Calculated properties

| Crystal | Space group | Case | Theory | Remark | Result | experiment |
|---|---|---|---|---|---|---|
| rocksalt lanthanum antimonide | Fm-3m, cubic | - | DFT (PBE) | - | density of states within about 0.2 eV of the Fermi level 0.149 states/eV per atom | - |
| AlBaGe | I4$_1$md, tetragonal | - | DFT (PBEsol) | - | density of states within about 0.2 eV of the Fermi level 0.666 states/eV per atom; shear modulus (Hill average) 32.80 GPa; Young's modulus (Hill average) 79.54 GPa; elastic constant C11 69.31 GPa; elastic constant C12 32.74 GPa; elastic constant C13 25.69 GPa | - |
| TaTiCN | P4/mmm, tetragonal | - | DFT (PBEsol) | - | density of states within about 0.2 eV of the Fermi level 0.340 states/eV per atom; mean Fermi velocity 7.960 10⁵ m/s; shear modulus (Hill average) 205.2 GPa; Young's modulus (Hill average) 507.6 GPa; elastic constant C11 573.7 GPa; elastic constant C12 248.4 GPa | - |
| InMg$_3$C | Pm-3m, cubic | - | r2SCAN meta-GGA | - | density of states within about 0.2 eV of the Fermi level 0.305 states/eV per atom; shear modulus (Hill average) 43.16 GPa; Young's modulus (Hill average) 106.6 GPa; elastic constant C11 122.4 GPa; elastic constant C12 39.50 GPa; elastic constant C44 44.36 GPa | - |
| iridium oxide (IrO$_2$) | P4$_2$/mnm, tetragonal | (100)-plane biaxial strain: -1.5% | DFT-LDA | - | density of states within about 0.2 eV of the Fermi level 0.469 states/eV per atom | - |
| Ta3Sb | Pm-3n | - | DFT (PBEsol) | - | density of states within about 0.2 eV of the Fermi level 0.345 states/eV per atom; shear modulus (Hill average) 91.79 GPa; Young's modulus (Hill average) 239.4 GPa; elastic constant C11 384.4 GPa; elastic constant C12 113.5 GPa; elastic constant C44 70.41 GPa | - |
| AlCuAg | - | thin film exposing the (100) face, thickness: approx. 8 Å | DFT-LDA | doubtful | density of states within about 0.2 eV of the Fermi level 0.292 states/eV per atom | - |
| AgLi | I41/amd | - | r2SCAN meta-GGA | - | density of states within about 0.2 eV of the Fermi level 0.311 states/eV per atom; mean Fermi velocity 9.224 10⁵ m/s | - |
| AgTi | P-3m1, trigonal | - | PW91 | - | density of states within about 0.2 eV of the Fermi level 0.903 states/eV per atom; mean Fermi velocity 2.390 10⁵ m/s | - |
| Bi$_2$AlPbLi | Pmmm, orthorhombic | under biaxial strain of +3.6% in the (001) plane, other dimensions fixed | DFT (PBEsol) | doubtful: the k-mesh, or the interpolation on it, may be too coarse | density of states within about 0.2 eV of the Fermi level 0.564 states/eV per atom | - |
| Cu$_2$Mg | P6/mmm, hexagonal | - | DFT (PBEsol) | - | density of states within about 0.2 eV of the Fermi level 0.339 states/eV per atom; mean Fermi velocity 10.22 10⁵ m/s; shear modulus (Hill average) 41.00 GPa; Young's modulus (Hill average) 107.5 GPa; elastic constant C11 185.5 GPa; elastic constant C12 87.65 GPa | Cu2Mg (Fd-3m): shear modulus 36 GPa (Voigt average from measured stiffnesses) |
| Al | Fm-3m | +0.8% biaxial strain in the (111) plane | r2SCAN meta-GGA | - | density of states within about 0.2 eV of the Fermi level 0.359 states/eV per atom; mean Fermi velocity 15.24 10⁵ m/s; Drude plasma energy (mean over directions) 12.35 eV; Drude plasma energy (in the basal plane) 12.40 eV; Drude plasma energy (along c) 12.24 eV; resistivity times mean free path, ρλ (mean over directions) 5.341 10⁻¹⁶ Ω m² | unstrained Al (Fm-3m): plasma energy 12.5 eV (by fitting optical data), plasma energy 12.5 eV (298 K, intraband Drude strength, optical), plasma energy 14.9 eV, product of resistivity and mean free path 7.6 10⁻¹⁶ Ω m² (single crystal, by Fuchs' model, residual resistivity against thickness) |
| fcc indium | - | (311) slab, 9.7 Å thick | r²SCAN+D4 | - | density of states within about 0.2 eV of the Fermi level 0.421 states/eV per atom | - |
| Pb | Fm-3m | - | DFT (PBE) | - | density of states within about 0.2 eV of the Fermi level 0.514 states/eV per atom; mean Fermi velocity 13.74 10⁵ m/s; shear modulus (Hill average) 11.59 GPa; Young's modulus (Hill average) 31.73 GPa; elastic constant C11 49.03 GPa; elastic constant C12 36.16 GPa | shear modulus 5.5 GPa (typical value), Young's modulus 16 GPa (thin rod), C11 48.8 GPa (fcc, 300 K), C12 40.9 GPa (fcc, single crystal, 298 K) |
| ordered PbGe$_{0.25}$Sn$_{0.75}$ | P2, monoclinic | ε_[001] = -2%, uniaxial | DFT-LDA | - | density of states within about 0.2 eV of the Fermi level 0.121 states/eV per atom; energy relative to the unstrained cell 1.513 meV/atom; uniaxial stress, positive in tension -0.739 GPa | - |
| B1 tantalum carbide | - | at 2 GPa | DFT (PBE) | - | density of states within about 0.2 eV of the Fermi level 0.313 states/eV per atom; mean Fermi velocity 9.724 10⁵ m/s | - |
| C15 Laves phase Rh$_2$Ba | - | - | WC | - | density of states within about 0.2 eV of the Fermi level 1.276 states/eV per atom; largest spin moment on one atom 0.000 μB | - |
| AlB2-type scandium diboride | - | - | RPBE | - | density of states within about 0.2 eV of the Fermi level 0.302 states/eV per atom; mean Fermi velocity 6.048 10⁵ m/s | - |
| Pd2Si | Fm-3m | - | r2SCAN meta-GGA | - | density of states within about 0.2 eV of the Fermi level 0.476 states/eV per atom; mean Fermi velocity 6.829 10⁵ m/s | - |
| epsilon-titanium hydride | - | - | PW91 | - | density of states within about 0.2 eV of the Fermi level 0.395 states/eV per atom | - |
| titanium (Ti) | Fm-3m, cubic | at 8 GPa | DFT (PBE) | - | density of states within about 0.2 eV of the Fermi level 1.597 states/eV per atom; mean Fermi velocity 3.668 10⁵ m/s; Drude plasma energy (mean over directions) 6.202 eV; resistivity times mean free path, ρλ (mean over directions) 5.121 10⁻¹⁶ Ω m² | Ti (P63/mmc) at ambient pressure: plasma energy 2.52 eV (Drude fit by eye to infrared optical constants) |
| InPdAu$_2$ | P3m1, trigonal | - | DFT (PBEsol) | - | density of states within about 0.2 eV of the Fermi level 0.359 states/eV per atom; shear modulus (Hill average) 24.71 GPa; Young's modulus (Hill average) 69.88 GPa; elastic constant C11 142.3 GPa; elastic constant C12 116.1 GPa; elastic constant C13 133.4 GPa | - |
| CuLi$_3$ | Pm-3m, cubic | - | r2SCAN meta-GGA | - | density of states within about 0.2 eV of the Fermi level 0.342 states/eV per atom; shear modulus (Hill average) 11.64 GPa; Young's modulus (Hill average) 30.52 GPa; elastic constant C11 34.19 GPa; elastic constant C12 23.29 GPa; elastic constant C44 19.23 GPa | - |
| In$_2$Pt | Fm-3m, cubic | - | DFT (PBEsol) | - | density of states within about 0.2 eV of the Fermi level 0.379 states/eV per atom; mean Fermi velocity 11.33 10⁵ m/s; Drude plasma energy (mean over directions) 7.855 eV; resistivity times mean free path, ρλ (mean over directions) 9.363 10⁻¹⁶ Ω m² | - |
| hexagonal close-packed magnesium | - | at 2 GPa | DFT (PBEsol) | - | density of states within about 0.2 eV of the Fermi level 0.396 states/eV per atom; mean Fermi velocity 9.830 10⁵ m/s; Drude plasma energy (mean over directions) 7.686 eV; Drude plasma energy (in the basal plane) 7.554 eV; Drude plasma energy (along c) 7.944 eV; resistivity times mean free path, ρλ (mean over directions) 9.530 10⁻¹⁶ Ω m² | - |
| Cu$_2$LuSi$_2$ | I4/mmm, tetragonal | lattice parameters set to CaCu$_2$Si$_2$ values | DFT (PBEsol) | - | density of states within about 0.2 eV of the Fermi level 0.240 states/eV per atom; Drude plasma energy (mean over directions) 5.267 eV; Drude plasma energy (in the basal plane) 5.194 eV; Drude plasma energy (along c) 5.410 eV; resistivity times mean free path, ρλ (mean over directions) 14.90 10⁻¹⁶ Ω m²; resistivity times mean free path, ρλ (in the basal plane) 16.09 10⁻¹⁶ Ω m² | - |
| hafnium nitride (HfN) | P6$_3$/mmc, hexagonal | - | RPBE | - | density of states within about 0.2 eV of the Fermi level 0.376 states/eV per atom; mean Fermi velocity 4.957 10⁵ m/s; shear modulus (Hill average) 125.2 GPa; Young's modulus (Hill average) 318.9 GPa; energy relative to the rocksalt structure 339.0 meV/atom; Poisson's ratio (Hill average) 0.273 | HfN (Fm-3m): Young's modulus 420 GPa (ceramic, 298 K, stoichiometric, porosity unknown); HfN (cubic, Fm-3m): shear modulus 202 GPa, Poisson's ratio 0.25 |
| TaZrC$_2$ | P4/mmm, tetragonal | - | r2SCAN meta-GGA | - | density of states within about 0.2 eV of the Fermi level 0.268 states/eV per atom; mean Fermi velocity 7.953 10⁵ m/s; shear modulus (Hill average) 211.0 GPa; Young's modulus (Hill average) 506.9 GPa; elastic constant C11 542.9 GPa; elastic constant C12 175.1 GPa | - |
| γ-titanium aluminide | P4/mmm, tetragonal | at 6 GPa | r2SCAN meta-GGA | - | density of states within about 0.2 eV of the Fermi level 0.773 states/eV per atom; mean Fermi velocity 4.213 10⁵ m/s | - |
| Cu$_2$AlPt | I-4m2, tetragonal | - | revPBE | - | density of states within about 0.2 eV of the Fermi level 0.329 states/eV per atom; mean Fermi velocity 7.921 10⁵ m/s | - |
| Nb$_2$SiAs | P6$_3$/mmc, hexagonal | - | DFT (PBE) | - | density of states within about 0.2 eV of the Fermi level 0.417 states/eV per atom | - |
| AuCu3-type Bi$_3$La | - | - | r2SCAN meta-GGA | - | density of states within about 0.2 eV of the Fermi level 0.536 states/eV per atom | - |